Computed values

With r2SCAN+SOC, we obtain for the (110) facet of Ca₂PtAu (space group No. 123) (7.4 Å slab) (remark: doubtful) a density of states within about 0.2 eV of the Fermi level of 0.397 states/eV per atom.

Calculations on the (001) surface of MoRu6Al5 (space group Immm) (6.3 Å film) with DFT-LDA yield a density of states within about 0.2 eV of the Fermi level of 0.783 states/eV per atom.

Calculations on Sr₂IrRuFe₂Pb₄ (space group No. 21) with HSE06 hybrid DFT yield a density of states within about 0.2 eV of the Fermi level of 0.298 states/eV per atom, a spin polarisation near the Fermi level of 57.03 % and a largest spin moment on one atom of 3.322 μB.

When CrPt3 (Pm-3m) is measured, the ordered moment is 2.88 μB (for Cr, polarized neutron diffraction). Calculations on CrPt₃ (space group No. 194) with r2SCAN meta-GGA yield a density of states within about 0.2 eV of the Fermi level of 1.331 states/eV per atom, a spin polarisation near the Fermi level of 44.44 % and a largest spin moment on one atom of 3.268 μB.

With DFT (PBEsol), we obtain for β-zirconium monosilicide (space group No. 63) a density of states within about 0.2 eV of the Fermi level of 0.282 states/eV per atom, a mean Fermi velocity of 4.998 10⁵ m/s, a Drude plasma energy (mean over directions) of 3.634 eV and a resistivity times mean free path, ρλ (mean over directions) of 23.04 10⁻¹⁶ Ω m².

With WC, we obtain for ScAu₄ (space group No. 87) a density of states within about 0.2 eV of the Fermi level of 0.282 states/eV per atom.

With DFT-LDA, we obtain for Mo₂TiTe₆ (space group No. 12) (remark: doubtful) a density of states within about 0.2 eV of the Fermi level of 0.439 states/eV per atom.

Calculations on PtTa₂S₄Se₂ (space group No. 12) with rVV10 yield a density of states within about 0.2 eV of the Fermi level of 0.172 states/eV per atom, a shear modulus (Hill average) of 22.16 GPa, a Young's modulus (Hill average) of 57.22 GPa and a Poisson's ratio (Hill average) of 0.291.

With r2SCAN+rVV10, we obtain for the (110) facet of TiMo₂Al (space group No. 216) (8.8 Å slab) a density of states within about 0.2 eV of the Fermi level of 0.673 states/eV per atom.

Calculations on Co₂NiAl₃ (space group No. 123) (in the Co₂PtAl₃ lattice) with DFT-LDA yield a density of states within about 0.2 eV of the Fermi level of 0.395 states/eV per atom.

Calculations on RbLiCuSe₂ (space group No. 119) with PBEsol+SOC yield a density of states within about 0.2 eV of the Fermi level of 0.616 states/eV per atom.

With vdW-DF3-opt2, we obtain for MoTiGaC (space group P-3m1) a density of states within about 0.2 eV of the Fermi level of 0.309 states/eV per atom.

Calculations on the (101̄1) facet of ZrTi₆Sb₆ (space group No. 191) (12.9 Å slab) with vdW-DF2 yield a density of states within about 0.2 eV of the Fermi level of 0.763 states/eV per atom.

Calculations on the (110) facet of TiTaWAl (space group No. 99) (9.2 Å slab) with HSE06 hybrid DFT yield a density of states within about 0.2 eV of the Fermi level of 0.480 states/eV per atom.

Calculations on MgGe2 (space group P42/mnm) with DFT-LDA yield a density of states within about 0.2 eV of the Fermi level of 0.552 states/eV per atom.

Calculations on W₂MoRu (space group No. 225) (in the Nb₂MoRu lattice) with r2SCAN+rVV10+SOC yield a density of states within about 0.2 eV of the Fermi level of 1.063 states/eV per atom and a mean Fermi velocity of 3.513 10⁵ m/s.

With vdW-DF, we obtain for IrCoSi₂ (space group No. 31) a density of states within about 0.2 eV of the Fermi level of 0.397 states/eV per atom.

With vdW-DF2, we obtain for V₆Cu₃Ag (space group No. 38) (+2% biaxial strain in (100), no Poisson relaxation) a density of states within about 0.2 eV of the Fermi level of 0.864 states/eV per atom.

Calculations on Lu₂N (space group No. 166) (in the Sc₂N lattice) with rVV10 yield a density of states within about 0.2 eV of the Fermi level of 0.550 states/eV per atom and a mean Fermi velocity of 4.131 10⁵ m/s.

Calculations on Au2PdSn4 (space group R-3m) with r2SCAN+SOC yield a density of states within about 0.2 eV of the Fermi level of 0.409 states/eV per atom.

With DFT-LDA, we obtain for Nb₃MoN₃ (space group No. 71) a density of states within about 0.2 eV of the Fermi level of 0.323 states/eV per atom.

With HSE12, we obtain for the (010) facet of PtSeTe (space group No. 11) (9.8 Å slab) a density of states within about 0.2 eV of the Fermi level of 0.190 states/eV per atom.

Calculations on Ni₃In₂Te₂ (space group No. 12) ((100) plane strained biaxially by +1.5%) with DFT-LDA yield a density of states within about 0.2 eV of the Fermi level of 0.518 states/eV per atom.

Calculations on Cu7GaSi2 (space group I4/mmm) with DFT (PBEsol) yield a density of states within about 0.2 eV of the Fermi level of 0.288 states/eV per atom.

With r2SCAN+D3(BJ)-ATM, we obtain for tetragonal SrCuO₂ a density of states within about 0.2 eV of the Fermi level of 0.173 states/eV per atom, a mean Fermi velocity of 6.912 10⁵ m/s, a Drude plasma energy (mean over directions) of 4.146 eV, a Drude plasma energy (in the basal plane) of 5.069 eV, a resistivity times mean free path, ρλ (mean over directions) of 20.41 10⁻¹⁶ Ω m² and a resistivity times mean free path, ρλ (in the basal plane) of 13.65 10⁻¹⁶ Ω m².

Calculations on V₂MoGe₂ (space group No. 127) ((110) plane strained biaxially by -1%) with HSE06 hybrid DFT yield a density of states within about 0.2 eV of the Fermi level of 0.525 states/eV per atom, an energy relative to the unstrained cell of 3.166 meV/atom and a mean in-plane stress, positive in tension of -3.696 GPa.

Calculations on TiIr₂Au (space group No. 123) with r2SCAN+SOC yield a density of states within about 0.2 eV of the Fermi level of 0.671 states/eV per atom and a mean Fermi velocity of 3.480 10⁵ m/s.

With r2SCAN meta-GGA, we obtain for the (110) facet of HfZr₄N (space group No. 2) (11.1 Å slab) a density of states within about 0.2 eV of the Fermi level of 0.901 states/eV per atom.

With optB88-vdW, we obtain for Ca2FeCo3Si2P2 (space group C2) a density of states within about 0.2 eV of the Fermi level of 0.496 states/eV per atom.

With r2SCAN meta-GGA, we obtain for YTi₂Ga₄ (space group No. 139) (remark: doubtful: the average over energy may be far from the value at the Fermi level itself, and can even change the other way) a density of states within about 0.2 eV of the Fermi level of 0.706 states/eV per atom.

Calculations on the (100) facet of V₅Al₂ (space group No. 12) (9.1 Å slab) with OFR2 yield a density of states within about 0.2 eV of the Fermi level of 0.990 states/eV per atom.

With DFT (PBEsol), we obtain for ScZn₂GaAl (space group No. 44) a density of states within about 0.2 eV of the Fermi level of 0.245 states/eV per atom.